First-principles data

With r2SCAN+rVV10, we obtain for Ba2CdS3 [Pnma] an average QTAIM charge of Ba of 1.48 e, an average QTAIM charge of Cd of 0.81 e and an average QTAIM charge of S of -1.26 e.
Calculations on GaMo<sub>4</sub>S<sub>8</sub> [R3m] with DFT (r2SCAN) yield a barycentre of the filled part of the S 3p band referenced to the valence band edge E<sub>v</sub> of -3.73 eV.
With r2SCAN+rVV10 with HSE06 band edges, we obtain for I41/amd ScPO4(110) on Pm-3m BaSnO3(100) a VBO (film − the substrate) of -0.918 eV and a CBO (film − the substrate) of 3.21 eV.
With hybrid DFT (HSE06), we obtain for the Si<sub>In</sub>–Hf<sub>In</sub> complex in c-In<sub>2</sub>O<sub>3</sub> a magnetic moment (q = +2) of 0 μ_B.
With DFT-PBEsol, we obtain for AlNi<sub>2</sub>Zr [P6<sub>3</sub>/mmc] a stiffness matrix element C33 of 253.1 GPa, a stiffness matrix element C44 of 63.11 GPa, a Hill-averaged Poisson ratio of 0.318, an isotropic aggregate V<sub>P</sub> of 6.068 km s⁻¹, a S-wave velocity of the polycrystalline material of 3.136 km s⁻¹ and a Debye temperature derived from elastic moduli of 431.1 K. Experimentally, AlNi2Zr (Heusler, Fm-3m) has a Debye temperature of 276 K.
With DFT (r2SCAN), we obtain for RuY [P6<sub>3</sub>/mmc] a 4d-projected electron count per Y site in the occupied bands of 1.9, a centroid of the occupied Y 4d PDOS (E<sub>F</sub> = 0) of -1.98 eV, a 4d-projected electron count per Ru site in the occupied bands of 7.4 and a centroid of the occupied Ru 4d PDOS (E<sub>F</sub> = 0) of -2.31 eV.
Calculations on AlRuTa [Cmcm] with TM yield an average DOS within approximately ±0.2 eV of the Fermi level of 0.396 states/eV per atom.
With r2SCAN with HSE06 band edges, we obtain for a F<sub>O</sub> center in As<sub>2</sub>Ba<sub>3</sub>O<sub>8</sub> [R-3m] (Wyckoff position 6c at (0, 0, 0.33), growth conditions giving the defect its lowest formation energy) a ΔH<sub>f</sub> (E<sub>F</sub> = E<sub>VBM</sub> + E<sub>g</sub>/2) of 1.03 eV.
With DFT (r2SCAN), we obtain for AlCa<sub>3</sub>N<sub>3</sub> [Cmce] an electron density-of-states effective mass of 1.6 m0, an effective density of states for electrons at T = 300 K of 5e+19 cm⁻³, a splitting between the lowest and second-lowest conduction bands of 0.30 eV, an effective mass of holes of 1.7 m0, a density of states effective mass of holes of 2.6 m0 and a valence band effective density of states N<sub>v</sub> at 300 K of 1e+20 cm⁻³.
Calculations on orthorhombic Bi₂AlLiRb₂ [Ibam] with r2SCAN+rVV10 shifted to the HSE06 gap yield a calculated absorption threshold measured from the band-gap energy of 0.15 eV, a direct absorption onset at α = 10 μm⁻¹ of 1.84 eV, an optical absorption coefficient for vertical transitions at a wavelength of 589 nm of 13 per μm and a theoretical maximum power conversion efficiency of a 0.5 μm thick solar cell from direct absorption of 27.9 %.
Calculations on a Rh<sub>Ir</sub> center in honeycomb IrLi<sub>2</sub>O<sub>3</sub> (1 out of 6) with hybrid DFT (HSE06) yield a calculated largest energy gap near the Fermi level of 1.531 eV and a calculated energy gap between occupied and unoccupied states of 0.951 eV. In the lab, undoped IrLi2O3 (C2/m) shows a band gap of 0.34 eV (optical conductivity onset).
With DFT (r2SCAN), we obtain for Co<sub>2</sub>Nb<sub>2</sub>Zn [P4/mbm] a maximum integrated spin magnetization within an atomic sphere of 0.86 μ_B, an average spin splitting in the highest 1 eV of occupied states of 0.056 eV, a mean spin-splitting energy over the first 1 eV of the unoccupied bands of 0.089 eV and a maximum spin polarisation of the current of 12 %.
Calculations on Cu<sub>2</sub>F<sub>6</sub>In [Pnnm] with r2SCAN+U yield an average Bader volume of Cu of 11.1 Å3, an average Bader volume of In of 11.4 Å3 and an average Bader volume of F of 14.7 Å3.
Calculations on GeHfO<sub>8</sub>Zr<sub>2</sub> [I-4] with PET-OMAD-S (machine-learned potential) yield a cell volume per atom of 10.8 A^3/atom.
Calculations on Y2GeTe4 [C2/m] with r2SCAN+rVV10 yield an average phonon frequency of the Y atoms of 128 cm^-1, an average phonon frequency of the Ge atoms of 87 cm^-1 and an average phonon frequency of the Te atoms of 95 cm^-1.
With DFT-PBEsol, we obtain for AlInS<sub>4</sub>Zn [I-4] ((100)-plane biaxial strain: -1.5%) a calculated E<sub>g</sub> of 2.07 eV.
Calculations on Mn<sub>3</sub>Nb<sub>2</sub>O<sub>9</sub>Zn [P3c1] with r2SCAN+U yield a Nb–O nearest-neighbor distance of 1.89 Å, a Zn–O nearest-neighbor distance of 1.98 Å and a Mn–O nearest-neighbor distance of 2.09 Å.
Calculations on Cd2Zn3Te5 [I-4m2] with DFT-PBEsol yield a frequency of the lowest Γ-point optical mode (negative values denote imaginary frequencies) of 32.00 cm^-1.
With r2SCAN+rVV10, we obtain for Ge<sub>3</sub>Se<sub>2</sub>TeY<sub>6</sub> [C2/m] a reflectance at 450 nm of 34 %, a reflectance at 550 nm of 34 %, a reflectance at 633 nm of 38 % and a reflectance at 650 nm of 39 %.
With r2SCAN+rVV10 with HSE06 band edges, we obtain for the Pmc2<sub>1</sub> AlInN<sub>2</sub>(100) [wurtzite (11-20)]/Fm-3m RbF(100) interface a VBO (film − the substrate) of 6.17 eV and a CBO (film − the substrate) of 0.948 eV.
Calculations on La4Pd2Zn2BC [I4/mmm] with r2SCAN+SOC yield an average DOS within approximately ±0.2 eV of the Fermi level of 0.582 states/eV per atom.
With hybrid DFT (HSE06), we obtain for CuF<sub>5</sub>Li<sub>2</sub> [C2/c] a calculated E<sub>g</sub> of 3.74 eV.
With DFT (r2SCAN), we obtain for rhombohedral Th2Fe7 [R-3m] a heat of formation of 0.04 eV atom⁻¹.
Calculations on Sb<sub>3</sub>Sr [C2/m] with r2SCAN+rVV10 yield an interband imaginary permittivity ε″ at 3 eV of 19 and an interband imaginary permittivity ε″ at 5 eV of 8.5.